Formula, Symmetry, System, Functional, Result, lab value
rhombohedral RbBaBr₃, R3c, -, r2SCAN+rVV10, volume 43.5 Å³/atom, -
hexagonal Ba₂Sr₃Zn₇, P-62m, -, "r2SCAN, for the best-conducting or the mean polarisation", energy of the lowest plasmon for the best-conducting or the mean polarisation 9.40 eV, -
monoclinic Ge₅Te₄I₂, Cm, -, "vdW-DF-cx, at 0 K, by one route", spontaneous polarisation 32.7 μC/cm², -
hexagonal tantalum diselenide, P6₃22, -, GGA-PBE, volume 24.1 Å³/atom, TaSe2 (P63/mmc): volume 21.75 Å³/atom (diffraction)
rhombohedral K₂AgI, R-3m, -, HSE, computed band gap 1.80 eV, -
HfMoB2, Amm2, -, isotropic Eliashberg theory in PBEsol, superconducting temperature by isotropic Eliashberg theory 0.0 K, -
As3POS5, P1, -, r2SCAN+D4, formation energy -0.42 eV/atom, -
orthorhombic MgZnSeTe, Pmm2, "+1.5% biaxial strain in the (001) plane, other dimensions held", WC, computed smallest direct gap 1.242 eV, -